Calculated properties

DFT-PBE gives lanthanum lutetium oxide (LaLuO<sub>3</sub>) (P3m1, No. 156) a lowest zone-centre optic mode frequency (negative when imaginary) of 93.94 cm-1.

DFT-PBE predicts that BaAl4 (I4/mmm) (+3% biaxial strain in the (001) plane) has a lowest zone-centre optic mode frequency (negative when imaginary) of 71.46 cm-1.

DFT (LDA) predicts that a free-standing 2D crystal of lead monoselenide (PbSe) has a lowest zone-centre optic mode frequency (negative when imaginary) of 36.72 cm-1.

DFT-PBEsol predicts that ScAlP2 (P-4m2) has a lowest zone-centre optic mode frequency (negative when imaginary) of 91.73 cm-1.

DFT-PBEsol predicts that platinous sulfide (PtS) (P4<sub>2</sub>/mmc, No. 131) has a lowest zone-centre optic mode frequency (negative when imaginary) of 107.2 cm-1, an average κ<sub>L</sub> at room temperature of 56.28 W/(m K), a lattice thermal conductivity perpendicular to the c axis at room temperature of 56.40 W/(m K), a c-axis component of the lattice thermal conductivity tensor at room temperature of 56.03 W/(m K) and an orientation-averaged phonon thermal conductivity at room temperature for isotopically pure material of 58.35 W/(m K).

DFT-PBEsol predicts that Ca2PBr (R-3m) has a lowest zone-centre optic mode frequency (negative when imaginary) of 77.01 cm-1, an average ε<sub>∞</sub> of 5.907, an average κ<sub>L</sub> at room temperature of 2.217 W/(m K), a lattice thermal conductivity perpendicular to the c axis at room temperature of 2.561 W/(m K), a c-axis component of the lattice thermal conductivity tensor at room temperature of 1.530 W/(m K) and an orientation-averaged phonon thermal conductivity at room temperature for isotopically pure material of 2.232 W/(m K).

DFT-r2SCAN gives Hf<sub>3</sub>MoN<sub>4</sub> (P-6m2, No. 187) a lowest zone-centre optic mode frequency (negative when imaginary) of 63.03 cm-1.

DFT (LDA) predicts that LiPtAl<sub>2</sub> (Fm-3m, No. 225) has a lowest zone-centre optic mode frequency (negative when imaginary) of 200.7 cm-1.

PET-OMat-S+D3(BJ) (machine-learned potential) predicts that Bi2Sb2Se3Te3 (Cm) has a lowest zone-centre optic mode frequency (negative when imaginary) of 33.87 cm-1.

DFT-PBEsol predicts that Ga<sub>3</sub>NP<sub>2</sub> (I-4m2, No. 119) (+0.75% biaxial strain parallel to (001)) has a lowest zone-centre optic mode frequency (negative when imaginary) of 89.98 cm-1, an average κ<sub>L</sub> at room temperature of 28.13 W/(m K), a lattice thermal conductivity perpendicular to the c axis at room temperature of 30.56 W/(m K) and an orientation-averaged phonon thermal conductivity at room temperature for isotopically pure material of 28.97 W/(m K).

PET-OMAD-S (machine-learned potential) predicts that BV2 (P-3m1) has a lowest zone-centre optic mode frequency (negative when imaginary) of 254.9 cm-1.

MACE-MPA-0 (machine-learned potential) predicts that KLaZr2O6 (Amm2) has a lowest zone-centre optic mode frequency (negative when imaginary) of -35.03 cm-1.

DFT (LDA) gives ZrSiSe<sub>4</sub> (Cmmm, No. 65) a lowest zone-centre optic mode frequency (negative when imaginary) of -29.79 cm-1.

DFT (LDA) gives MoRu2Al (Fm-3m) a lowest zone-centre optic mode frequency (negative when imaginary) of 152.5 cm-1.

PBE+D3(BJ) predicts that B2 MgAg (Pm-3m, No. 221) (+4.5% biaxial strain parallel to (001), zero out-of-plane strain) has a lowest zone-centre optic mode frequency (negative when imaginary) of 180.8 cm-1.

PET-MAD-S 1.6 (machine-learned potential) predicts that TiWRuC (P-6m2) has a lowest zone-centre optic mode frequency (negative when imaginary) of 46.56 cm-1.

DFT-PBEsol predicts that NaNGeO (R3m, No. 160) has a lowest zone-centre optic mode frequency (negative when imaginary) of 50.19 cm-1.

MACE-MPA-0 (machine-learned potential) gives TiPdSi (P4/nmm, No. 129) a lowest zone-centre optic mode frequency (negative when imaginary) of 113.5 cm-1.

Experiment gives ZnSe (F-43m) at ambient pressure a thermal conductivity of 19 W/(m K) (300 K) and a thermal conductivity of 0.19 W/(cm K), or 19 W/(m K) (298 K). Experiment gives ZnSe (cubic, F-43m) at ambient pressure a thermal conductivity of 18 W/(m K) (single crystal). DFT-PBEsol predicts that wurtzite zinc monoselenide (P6<sub>3</sub>mc, No. 186) (under 1 GPa) has a lowest zone-centre optic mode frequency (negative when imaginary) of 52.65 cm-1, an average κ<sub>L</sub> at room temperature of 16.80 W/(m K), a lattice thermal conductivity perpendicular to the c axis at room temperature of 16.45 W/(m K), a c-axis component of the lattice thermal conductivity tensor at room temperature of 17.49 W/(m K) and an orientation-averaged phonon thermal conductivity at room temperature for isotopically pure material of 17.55 W/(m K).

PBE+rVV10L gives hcp elemental magnesium (+4.5% biaxial strain parallel to (10-10), zero out-of-plane strain) a lowest zone-centre optic mode frequency (negative when imaginary) of 105.2 cm-1.

RPBE predicts that cubic rhenium(VI) oxide (Pm-3m, No. 221) (uniaxial strain ∥ [110]: -2.25%) has a lowest zone-centre optic mode frequency (negative when imaginary) of 330.2 cm-1.

DFT-PBEsol gives PtAl<sub>4</sub> (I4/mmm, No. 139) a lowest zone-centre optic mode frequency (negative when imaginary) of 72.95 cm-1, a basal-plane resistivity due to electron-phonon scattering at room temperature of 6.611 micro-ohm cm, a ρ<sub>c</sub> (phonon-limited, 300 K) of 13.48 micro-ohm cm, an electron-phonon coupling constant λ of 0.448 and a 300 K electron mean free path of 13.08 nm.

DFT-PBEsol predicts that ordered Mg<sub>0.5</sub>Zn<sub>0.5</sub>Se (P3m1, No. 156) has a lowest zone-centre optic mode frequency (negative when imaginary) of 49.18 cm-1, an average ε<sub>∞</sub> of 5.978, an average linear CTE at room temperature of 5.356 ppm/K, a CTE perpendicular to c at room temperature of 7.396 ppm/K, a CTE ∥ c at room temperature of 1.277 ppm/K and a Grüneisen parameter at room temperature of 0.555.

DFT-PBEsol predicts that GaAl<sub>2</sub>P<sub>2</sub>As (P3m1, No. 156) (+3% biaxial strain parallel to (0001)) has a lowest zone-centre optic mode frequency (negative when imaginary) of 70.04 cm-1, an average κ<sub>L</sub> at room temperature of 30.91 W/(m K), a lattice thermal conductivity perpendicular to the c axis at room temperature of 34.72 W/(m K), a c-axis component of the lattice thermal conductivity tensor at room temperature of 23.29 W/(m K) and an orientation-averaged phonon thermal conductivity at room temperature for isotopically pure material of 31.28 W/(m K).

DFT-PBE predicts that PbCdSTe (R3m, No. 160) has a lowest zone-centre optic mode frequency (negative when imaginary) of 46.41 cm-1.

DFT-r2SCAN gives TiMoN (R3m) a lowest zone-centre optic mode frequency (negative when imaginary) of 193.1 cm-1.

DFT-PBEsol predicts that antifluorite dirubidium telluride (Fm-3m, No. 225) has a lowest zone-centre optic mode frequency (negative when imaginary) of 71.90 cm-1.

SevenNet-0 (machine-learned potential) gives NbMoCN (P3m1) a lowest zone-centre optic mode frequency (negative when imaginary) of 102.6 cm-1.

WC gives 2H-elemental silicon (+1.5% shear deformation between [1-100] and [11-20]) a lowest zone-centre optic mode frequency (negative when imaginary) of 90.73 cm-1.

Tersoff (force field) predicts that zinc monoxide (ZnO) (uniaxial ε_[0001] = +2.25%, ε<sub>⊥</sub> = 0) has a lowest zone-centre optic mode frequency (negative when imaginary) of 64.06 cm-1.

DFT-r2SCAN gives Pb<sub>2</sub>Bi (P6/mmm, No. 191) a lowest zone-centre optic mode frequency (negative when imaginary) of -41.25 cm-1.

MACE-MPA-0 (machine-learned potential) gives ordered SnSe<sub>0.5</sub>Te<sub>0.5</sub> (P4/mmm, No. 123) a lowest zone-centre optic mode frequency (negative when imaginary) of -69.64 cm-1.